crystal & space group & case & functional & remark & result & experiment \\
\hline
KLuTe$_2$ & R$\bar{3}$m & - & DFT (r2SCAN) & - & density ρ 5.654 g/cm^3; average nearest-neighbor distance 3.165 angstrom; lattice constant a 4.416 angstrom; lattice constant c 24.48 angstrom; mean bond length between the K site and its 6 nearest neighbours 3.503 angstrom & - \\
ThRh3 & Pm-3m & - & HSEsol & - & formation energy -0.9 eV/atom & formation enthalpy -241 kJ/mol (high-temperature direct synthesis calorimetry) \\
CoNi$_6$Al(112) surface & P4/mmm & - & RPBE & on (112), next to Co and Ni & DFT-RPBE N$_2$ dissociation barrier relative to the adsorbed molecule 2.21 eV; E$_a$(N$_2$(g) dissociative adsorption, RPBE) 1.99 eV; E$_{ads}$(dissociated N$_2$, adjacent fragments, RPBE) 0.97 eV; N$_2$ dissociation TS energy (RPBE) 1.987 eV & - \\
KNaLaNbO5 & P4/nmm & Ti on Nb's site & r²SCAN with HSE06 band edges & further charges may be stable & 0–0 transition energy for electron capture starting from charge state 0 3.78 eV; structural relaxation energy after a defect of charge 0 captures an electron 1.50 eV; mean energy of the phonons coupled to electron capture by a center of charge 0 51 meV; lower limit of the Huang-Rhys parameter for electron capture at q = 0 29.3; emission peak energy for radiative electron capture in charge state 0 2.28 eV & - \\
CsZnPdF5 & Imma, orthorhombic & - & DFT (r2SCAN) & - & F 2p orbital occupancy per atom 5.7; DOS-weighted average of E − E$_{VBM}$ over occupied F 2p states -4.81 eV & - \\
BiMg$_2$O$_2$(PO$_4$) & Pnma & $\mathrm{Li_{Mg}}$, 4c lattice site at (0.41, 0.25, 0.8) in reduced coordinates & hybrid DFT (HSE06) & further charges may be stable & trap level E$_t$ − E$_v$ (0/-) 0.78 eV; trap depth E$_c$ − E$_t$ (0/-) 4.30 eV & - \\
C$_{18}$H$_{32}$O$_{22}$Y$_2$ & P$\bar{1}$ & - & r²SCAN+rVV10 & - & bulk modulus B 26 GPa & - \\
C$_{10}$H$_{16}$Br$_6$In$_2$P$_2$ & Pm & - & r²SCAN+rVV10 & - & avg. Bader vol. (In) 19.0 Å^3; avg. Bader vol. (C) 12.3 Å^3; avg. Bader vol. (P) 12.2 Å^3; avg. Bader vol. (H) 6.8 Å^3; avg. Bader vol. (Br) 42.2 Å^3 & - \\
Nb4Rh & R-3m & - & DFT (PBEsol) & - & average DOS within approximately ±0.2 eV of the Fermi level 0.854 states/eV per atom; G$_{Hill}$ 73.62 GPa; Hill-averaged Young's modulus 197.4 GPa; C$_{11}$ 296.6 GPa; C$_{12}$ 157.1 GPa; C$_{13}$ 162.1 GPa & - \\
NbMo$_4$Si$_3$(411) surface & I4/mcm & - & DFT (r2SCAN) & - & work function 4.2 eV & - \\
Sc$_2$Ru$_3$Al & Cmmm & - & DFT (r2SCAN) & - & density ρ 7.619 g/cm^3; average nearest-neighbor distance 2.662 angstrom; lattice constant a 4.351 angstrom; unit-cell parameter b 13.21 angstrom; lattice constant c 3.186 angstrom; mean bond length between the Al site and its 8 nearest neighbours 2.674 angstrom & - \\
InRhIrO$_6$ & P$\bar{3}$1c & - & DFT (r2SCAN) & metallic, and in good metals electrons carry most of the heat & Pugh's ratio B/G 2.71; compressional wave velocity 5.73 km s⁻¹; transverse sound velocity 2.85 km s⁻¹; average speed of sound 3.20 km s⁻¹; Θ$_D$ 422 K; κ$_L$,min 1.2 W/(m K) & - \\
V$_6$SnAs & Pm$\bar{3}$ & - & DFT (r2SCAN) & - & color coordinate L* 82; CIELAB a* 2; b* coordinate in CIELAB colour space 2; C*$_{ab}$ 2 & - \\
AgMg$_2$AlSe$_4$ & I$\bar{4}$2m & $\mathrm{V_{Al}}$, at the chemical potential limit most favorable to the defect & r²SCAN+rVV10 with HSE06 band edges & further charges may be stable & energy of formation for net charge +3 with the electron chemical potential at the VBM 1.85 eV; energy of formation for net charge +2 with the electron chemical potential at the VBM 1.81 eV; energy of formation for net charge +1 with the electron chemical potential at the VBM 1.81 eV; energy of formation for net charge 0 with the electron chemical potential at the VBM 2.76 eV; energy of formation for net charge -1 with the electron chemical potential at the VBM 4.13 eV; energy of formation for net charge -2 with the electron chemical potential at the VBM 5.70 eV & - \\
Mn2Zn2N & P4/mmm & on the lattice of Mn2Cu2N & DFT (PBEsol) & - & magnetic moment 1.0 Bohr magnetons per atom & - \\
Sb2Se3 & C2/m & Se on Sb's site, site 4i at 0.11 0 0.45 & r²SCAN+rVV10 with HSE06 band edges & further charges may be stable & 0–0 transition energy for electron capture starting from charge state +1 0.44 eV; structural relaxation energy after a defect of charge +1 captures an electron 0.51 eV; mean energy of the phonons coupled to electron capture by a center of charge +1 9 meV; lower limit of the Huang-Rhys parameter for electron capture at q = +1 54.6; classical energy barrier to non-radiative electron capture by the defect in charge state +1 0.00 eV & - \\
stannite Cu$_2$FeSnS$_4$(100) surface & - & 10.8-Å-thick slab & DFT (PBEsol) & not the ground state & work function 5.3 eV & - \\
Ce8CoGa3 & P63mc & - & DFT (r2SCAN) & - & cerium 5d density of states at the Fermi energy per eV per cerium atom 0.52; cerium 4f density of states at the Fermi energy per eV per cerium atom 1.36; cobalt 3d density of states at the Fermi energy per eV per cobalt atom 0.20; gallium 4s density of states at the Fermi energy per eV per gallium atom 0.017; gallium 4p density of states at the Fermi energy per eV per gallium atom 0.23 & - \\
Pb$_2$SiS$_4$ & Ama2 & - & DFT (PBEsol) & - & computed direct band gap 1.625 eV & - \\
CoAu$_2$Ni$_2$ & I4mm & - & HSE12 & - & magnetic moment 0.8 Bohr magnetons per atom & - \\
SbBrO$_2$F$_6$ & P2/c & - & r²SCAN+rVV10 & - & square root of the per-axis mean-square displacement (MSD) of Sb at 0 K 0.040 angstrom; square root of the per-axis mean-square displacement (MSD) of Br at 0 K 0.048 angstrom; square root of the per-axis mean-square displacement (MSD) of O at 0 K 0.081 angstrom; square root of the per-axis mean-square displacement (MSD) of F at 0 K 0.074 angstrom & - \\
ordered ZrSiSe$_{0.75}$S$_{0.25}$ & I4mm & - & DFT-LDA & - & G$_{Hill}$ 80.25 GPa; Hill-averaged Young's modulus 197.8 GPa; ω$_{max}$(Γ) of the simulation cell 393.1 1/cm; mixing enthalpy with respect to P4/nmm ZrSiS and P4/nmm ZrSiSe 8.417 meV/atom; polycrystalline Poisson's ratio ν (Hill average) 0.232; polycrystalline longitudinal sound velocity 6.214 km s⁻¹ & - \\
a-Si$_{30.1}$Sr$_{7.5}$O$_{51.8}$N$_{10.6}$ & - & - & DFT (r2SCAN) & a learned potential made the glass & form. energy -2.645 eV/atom & - \\
ordered TiPdSn$_{0.5}$Ge$_{0.5}$ & Pm & - & r²SCAN shifted to the HSE06 gap & - & n(589 nm) at 32° from c 5.69; principal refractive index at 589 nm (13° from a) 5.84; refractive index for 589 nm light polarised parallel to the b-axis 5.92 & - \\
t-HfO$_2$ & - & - & hybrid DFT (HSE06) & - & computed band-gap energy 6.3 eV & HfO2 (phase not stated): band gap 5.6 eV (approximate, gate dielectric) \\
SnC & P4$_2$/mnm & uniaxial strain ∥ [001]: +0.5% & r²SCANh & - & computed direct band gap 1.768 eV & - \\
Cs2AgF4 & I4/mmm & - & DFT (r2SCAN) & - & electric field gradient V$_{zz}$ at Cs -1.17 ×10²¹ V/m²; Cs quadrupolar asymmetry parameter η$_Q$ 0.00; Cs quadrupolar coupling magnitude 0.097 MHz; highest pure quadrupole resonance frequency of cesium 0.021 MHz; electric field gradient V$_{zz}$ at Ag 6.80 ×10²¹ V/m²; Ag quadrupolar asymmetry parameter η$_Q$ 0.00 & - \\
C$_7$H$_5$N$_5$O$_3$ & Pnma & - & r²SCAN+rVV10 & - & electron density-of-states effective mass 2.1 m0; conduction-band effective DOS at 300 K 7.5e+19 cm^-3; energy offset of the second conduction band from the first 0.00 eV; effective mass of holes 7.6 m0; DOS effective mass m*$_{DOS}$ (holes) 5.8 m0; effective DOS N$_v$ (T = 300 K) 3.5e+20 cm^-3 & - \\
Gd$_2$ScInO & P4/mmm & - & SevenNet-l3i5 (machine-learned potential) & not the ground state; without LO-TO splitting & maximum zone-center phonon frequency (no LO-TO splitting) 293 1/cm & - \\
ordered ZnTe$_{0.5}$Se$_{0.5}$ & P$\bar{4}$m2 & - & DFT (r2SCAN) & - & (∂E$_g$/∂T)_V at 300 K -0.31 meV/K; constant-volume zero-point band-gap renormalisation -45 meV; fixed-lattice el-ph ΔE$_g$(300 K) including ZPR -115 meV & - \\
Ti$_5$Si$_4$(100)/rhombohedral InSe(0001) junction & - & - & r²SCAN+rVV10 & - & shortest distance across the interface 2.45 angstrom; interface dipole -1.28 eV & - \\
Ta$_2$Nb$_3$In & P4/mmm & - & DFT (r2SCAN) & - & electric field gradient V$_{zz}$ at Ta 5.08 ×10²¹ V/m²; Ta quadrupolar asymmetry parameter η$_Q$ 0.00; Ta quadrupolar coupling magnitude 389 MHz; highest pure quadrupole resonance frequency of tantalum 83.4 MHz; electric field gradient V$_{zz}$ at In -3.82 ×10²¹ V/m²; In quadrupolar asymmetry parameter η$_Q$ 0.00 & - \\